First-principles data

Mg2 O5 W1 (Cmcm, no. 63)
functional: r²SCAN
net magnetic moment: 0.00 μB/atom

Al2 Mn1 V1 (F-43m, no. 216), (110) face, film thickness 16.6 Å
functional: HLE16
net magnetic moment: 1.81 μB/atom

Rb3Gd(PO4)2 (P-3m1)
functional: r²SCAN
net magnetic moment: 0.50 μB/atom

Ga2 Ta1 V2 (P4/mbm, no. 127)
functional: r²SCAN
net magnetic moment: 0.00 μB/atom

In1 Ir1 (Pm-3m, no. 221)
functional: r²SCAN
remark: the magnetic order is undecided
net magnetic moment: 0.05 μB/atom

Cu1 Pu1 S2 Se1 Tl1 (P2<sub>1</sub>/m, no. 11)
functional: r2SCAN+rVV10
net magnetic moment: 0.69 μB/atom

Mg3Pr (Fm-3m)
functional: TASK
net magnetic moment: 0.62 μB/atom

Ge1 Mn2 Sn1 (P4/mmm, no. 123)
functional: r²SCAN
remark: not the ground state
net magnetic moment: 1.34 μB/atom

As4 Be2 Ge1 Sn1 (I-4, no. 82)
functional: r²SCAN
net magnetic moment: 0.00 μB/atom

Al1 Fe1 Ga2 (P2/m, no. 10)
functional: r²SCAN
net magnetic moment: 0.00 μB/atom

Ge1 K1 Pu1 Se4 (P2<sub>1</sub>, no. 4)
functional: r2SCAN+rVV10
net magnetic moment: 0.71 μB/atom

GdTaO4 (P2/c)
functional: PBEsol+U
net magnetic moment: 1.17 μB/atom
experiment: GdTaO4 (C2/c): saturation moment per atom = 1.147 μB (powder, saturating magnetisation at 2 K and 9 T)

Tl3WBr2Cl6 (P-1)
functional: r2SCAN+U+rVV10
net magnetic moment: 0.08 μB/atom

Ba2Sr3Ga2 (C2/m)
functional: r²SCAN
net magnetic moment: 0.05 μB/atom

Co4 Pd1 (R-3m, no. 166), (11-20) face, film thickness 7.6 Å
functional: HSEsol
remark: doubtful: the cells may be in different spin or electronic states, so their differences needn't come from the stated change
net magnetic moment: 1.67 μB/atom

Br8 Cd1 Co2 Rb1 (R-3, no. 148)
functional: r2SCAN+U+rVV10
net magnetic moment: 0.00 μB/atom

Ba2 K2 O6 (I2<sub>1</sub>3, no. 199)
functional: r²SCAN
net magnetic moment: 0.00 μB/atom

Al2 Pd1 Te4 (I4/m, no. 87)
functional: HSE06+D3
net magnetic moment: 0.00 μB/atom

Cl6 Cs2 Tc1 Tl1 (Fm-3m, no. 225)
functional: r2SCAN+rVV10
net magnetic moment: 0.00 μB/atom

Ba1 Ca1 Fe1 O5 Sr1 (Imm2, no. 44)
functional: MVS
remark: doubtful
net magnetic moment: 0.44 μB/atom

As4 Cu1 H10 O16 (P-1, no. 2)
functional: r2SCAN+rVV10
net magnetic moment: 0.00 μB/atom

Ga1 Ge3 La4 (Pmm2, no. 25)
functional: r²SCAN
net magnetic moment: 0.00 μB/atom

Heusler Ni<sub>2</sub>TiSn
functional: PBE+D3
net magnetic moment: 0.00 μB/atom

Cu5 Ge1 Na10 O20 Ti4 (C2/m, no. 12)
functional: r2SCAN+U
remark: the magnetic order is undecided
net magnetic moment: 0.12 μB/atom